Calculated properties

We ran r2SCAN on BaY2ZnO5 (Pnma, orthorhombic) and found that its ε_inf is 4.20, its ionic contribution to the dielectric constant is 15.1, its refraction index is 2.05, its Δn is 0.021, its below-bandgap Fresnel reflectance is 0.118 and its electronic polarisability is 15.3 Å³ per formula unit.

We ran Tersoff (force field) on ZnO (R3m, rhombohedral) (+3% uniaxial strain along [0001]) and found that its volume per atom is 11.9 Å³ per atom. As measured, unstrained ZnO (P63mc) has a volume of 11.90 Å³/atom (298 K, diffraction).

We ran r2SCAN on TlMnVSe3 (Cmcm, orthorhombic) and found that its density of states at the Fermi level is 0.22 per eV per atom.

We ran HSE06 on the H interstitial in glassy Si-N-O (40 at.% N and 20 at.% O, balance Si) (remark: this method failed its lab check in oxides; a learned potential made the glass) and found that its standard deviation of the (0/-1) trap level above EV among sites is 0.89 eV and its standard deviation of the (+1/-1) trap level above EV among sites is 0.58 eV.

When the (11-1) face of La2O2(O2) (C2/m, monoclinic) (top layer O, then O and La, from the bulk band edges) is calculated with HSE06, the conduction band minimum below the vacuum level is 0.86 eV.

When CdZn3O4 (P21) is calculated with r²SCAN+rVV10, the density ρ is 6.10 g/cc, the E_hull (compound itself excluded from the hull) is 35 meV/atom and the energy of cohesion is 3.74 eV per atom.

When YIr (Pnma) is calculated with r2SCAN, the ρ × λ (worst axis) is 117 ×10⁻¹⁶ Ω m².

We ran r²SCAN with spin–orbit coupling on positive charge carriers (holes) in trigonal LaF3 and found that its Seebeck coefficient at 600 K and a carrier concentration of 1e+18 cm⁻³ is 768 μV K⁻¹, its Seebeck coefficient at 600 K and a carrier concentration of 1e+19 cm⁻³ is 570 μV K⁻¹, its Seebeck coefficient at 600 K and a carrier concentration of 1e+20 cm⁻³ is 374 μV K⁻¹ and its Seebeck coefficient at 600 K and a carrier concentration of 1e+21 cm⁻³ is 194 μV K⁻¹.

When Na2NiV2O4F6·2H2O (P2_1/c, monoclinic) is calculated with r²SCAN+U, the magnitude of CQ(Ni) is 9.32 MHz, the max. NQR freq. (Ni) is 4.82 MHz, the vanadium electric field gradient (Vzz) is -6.45 ×10²¹ V/m², the ηQ(V) is 0.47, the magnitude of CQ(V) is 8.11 MHz and the max. NQR freq. (V) is 1.70 MHz.

We ran r²SCAN+U on the (010) face of BaY2NiO5 (Immm, orthorhombic) (top layer 2 O, then BaY2NiO) and found that its lowest empty surface level below the bottom of the conduction band is 0.22 eV and its isotropic surface stress f (tensile positive) is 2.0 N/m.

We ran r²SCAN+rVV10 on HfSbSe4 (C2/m, monoclinic) and found that its ⟨V_Bader⟩(Hf) is 13.3 Å3, its ⟨V_Bader⟩(Sb) is 19.3 Å3 and its ⟨V_Bader⟩(Se) is 31.3 Å3.

We ran Boltzmann equation in the hybrid HSE06 on AgZn3GaS5 (P1, triclinic) and found that its relative coherence contribution to the lattice thermal conductivity at 300 K (BTE, HSE06) is 3.49 %, its lattice thermal conductivity anisotropy ratio κ_max/κ_min at 300 K (BTE, HSE06) is 1.31, its phonon thermal conductivity κph in the direction where it is lowest, from the Boltzmann equation with HSE06 at 300 K is 4.59 W m-1 K-1, its mean ratio of phonon linewidth to phonon frequency at 300 K from the Boltzmann equation with HSE06 force constants is 1.99 %, its average lattice thermal conductivity at 300 K from the Boltzmann transport equation (HSE06) is 5.16 W m-1 K-1 and its κl,avg (HSE06, T = 300 K, grain size 20 nm) is 1.09 W m-1 K-1.

We ran r²SCAN+rVV10 on Rb2PdSe2 (Immm, orthorhombic) and found that its phonon free energy at 50 K is 20 meV/atom, its phonon free energy at 100 K is 13 meV/atom, its phonon free energy at 200 K is -15 meV/atom, its phonon free energy at 298 K is -55 meV/atom, its phonon free energy at 600 K is -220 meV/atom and its phonon free energy at 1000 K is -500 meV/atom.

We ran r2SCAN on BiAlO3 (Pmc2_1, orthorhombic) (at 300 K) and found that its median phonon mean free path for heat conduction is 24 nm, its thermal-conductivity-weighted median phonon group velocity is 2.8 km s⁻¹ and its median lifetime of heat-carrying phonons is 8.3 ps.

When Rb4Au2AsP (Amm2, orthorhombic) is calculated with r²SCAN+rVV10 shifted to the HSE06 gap, the long-wavelength index of refraction is 2.57, the ε_inf is 6.59, the refractive index n (λ = 589 nm) is 3.13, the birefringence Δn at long wavelengths is 0.512, the optical anisotropy Δn (589 nm) is 0.781 and the absorption threshold for vertical transitions at α = 1 μm⁻¹ is 2.03 eV.

When Zn2HfTiN4 (P2/m, monoclinic) is calculated with N12 (remark: doubtful), the harmonic average of the effective mass of holes over crystal directions is 0.595 m0.

When LaZn5 (P6/mmm, hexagonal) is calculated with r2SCAN, the shear elastic modulus is 40.1 GPa, the Young's modulus is 103 GPa, the ν is 0.29, the density ρ is 7.22 g/cc, the bulk modulus is 81.0 GPa and the Ranganathan–Ostoja-Starzewski anisotropy index is 0.90.

We ran r²SCAN+rVV10 on Sr4YSe5 (I4/m, tetragonal) and found that its interband ε2 at 0.5 eV is 2.2, its interband ε2 at 0.75 eV is 1.6, its interband ε2 at 1 eV is 0.84, its interband ε2 at 1.25 eV is 0.58, its interband ε2 at 1.5 eV is 0.40 and its interband ε2 at 2 eV is 0.21.

When Rb2Na3LiH6 (C2) is calculated with r²SCAN+D3(BJ), the formation energy is -0.31 eV per atom.

When C18H14F2N2Si (P-1, triclinic) is calculated with r²SCAN with spin–orbit coupling, the spin-orbit-induced spin splitting in the valence band is 0.00 meV, the valence-band linear Rashba/Dresselhaus spin-splitting coefficient is 0.00 eV Å, the energy separation of the spin-split conduction bands is 0.00 meV and the k-linear conduction-band spin-splitting coefficient is 0.00 eV Å.

When Ba2CeOsO6 (Fm-3m, cubic) is calculated with r2SCAN, the shear elastic modulus is 60 GPa and the Young's modulus is 159 GPa.

We ran r²SCAN+rVV10 on orthorhombic Ag3PS4(100)/rhombohedral RbYS2(0001), fit 2 and found that its work per unit area to separate the interface into two free surfaces is 0.245 J m-2, its minimum interfacial distance is 3.23 Å and its interface dipole potential is 2.05 eV.

We ran r2SCAN on CoIn2Sn (Cmcm) and found that its N(EF) including spin-orbit coupling is 0.36 per eV per atom.

We ran r²SCAN+rVV10 on KAg2OsCl8 (P-1) and found that its convex hull distance ΔE_hull is 66 meV/atom, its energy of cohesion is 3.12 eV per atom, its density ρ is 4.12 g/cc and its spin-orbit-corrected formation energy per atom is -0.923 eV per atom.

We ran r2SCAN on La8Al (I4/mmm, tetragonal) and found that its nearest-neighbour La–Al distance is 3.41 Å and its shortest La–La bond length is 3.49 Å.

When BaY2CuO5 (Pnma, orthorhombic) (at 600 K) is calculated with r2SCAN, the lattice thermal conductivity κL in the a direction is 2.1 W m-1 K-1, the phonon thermal conductivity along b is 2.6 W m-1 K-1 and the lattice thermal conductivity along the c axis is 2.0 W m-1 K-1.

We ran r2SCAN on TbCo4B (P6/mmm, hexagonal) and found that its B site magnetic moment without 4f moments is -0.08 μB.

We ran r2SCAN on Ta3Ni20B6 (Fm-3m, cubic) and found that its density of states at the Fermi level is 0.63 per eV per atom.

We ran HSE06 with spin–orbit coupling on electrons in Cu3Mg2SbO6 (R-3c) and found that its Seebeck coefficient at 900 K and a carrier concentration of 1e+18 cm⁻³ is -575 μV K⁻¹, its Seebeck coefficient at 900 K and a carrier concentration of 1e+19 cm⁻³ is -378 μV K⁻¹ and its Seebeck coefficient at 900 K and a carrier concentration of 1e+20 cm⁻³ is -190 μV K⁻¹.

We ran r²SCAN with dielectric-dependent hybrid r²SCAN band edges on an a-SiO2/3C-SiC(100) gate stack (remark: a learned potential made the glass; this method missed its lab check) and found that its valence-band offset ΔEv (barrier for holes) is 3.66 eV and its internal photoemission barrier is 6.01 eV. As measured, the interface of SiO2 with SiC (3C) has a valence band offset of 2.9 eV (SiC's edge is the higher).

When chlorine interstitial at the NiSi2(001)/Si(001) interface (1.69×10¹⁴ per cm²) is calculated with r2SCAN (remark: another sort of site lies lower; a lone dopant may differ; an idealized interface; this method failed its lab check), the interface segregation energy E_seg with respect to bulk Si is -1.73 eV, the segregation energy E_seg from the NiSi2 interior is -4.27 eV, the partition energy in NiSi2 relative to Si is 2.54 eV and the electron Schottky barrier height shift, doped minus undoped is 0.24 eV.

When CoPdSb2 (P-3m1, trigonal) is calculated with r2SCAN, the elastic constant C11 is 183 GPa, the elastic constant C12 is 95.4 GPa, the elastic constant C13 is 75.3 GPa, the elastic constant C33 is 199 GPa, the elastic constant C44 is 57.4 GPa and the elastic constant C14 is 8.9 GPa.